DFT results

formula & space group & theory & electronic specific-heat coefficient γ [mJ/(mol K²)] & observed \\
\hline
cubic TaRhCoZn & #216 & PBEsol+DMFT & 13.164 & - \\
cubic YNi$_{4}$Cd & #216 & PBEsol+DMFT & 13.830 & - \\
tetragonal Cu$_{5}$NiCo$_{2}$ & #139 & PBEsol+DMFT & 129.20 & - \\
trigonal TaRe$_{2}$MoP$_{4}$ & #156 & PBEsol+DMFT & 10.656 & - \\
cubic AuPdSn & #216 & PBEsol+DMFT & 3.165 & - \\
monoclinic HfZrV$_{2}$Se$_{2}$Te$_{6}$ & #6 & PBEsol+DMFT & 75.77 & - \\
LiPd2In & Fm-3m & PBEsol+DMFT & 3.272 & - \\
LaNiGaSi & Cmcm & PBEsol+DMFT & 5.260 & - \\
hexagonal NbTaAl & #194 & PBEsol+DMFT & 5.595 & - \\
tetragonal MgWRh$_{2}$ & #123 & PBEsol+DMFT & 5.968 & - \\
orthorhombic Co$_{5}$Cu$_{2}$ & #71 & PBEsol+DMFT & 126.00 & - \\
hexagonal FeGe & - & PBEsol+DMFT & 51.70 & FeGe (P213): Sommerfeld coefficient = 10.6 mJ/(mol K²) (at low temperatures, from the heat capacity, on single crystals) \\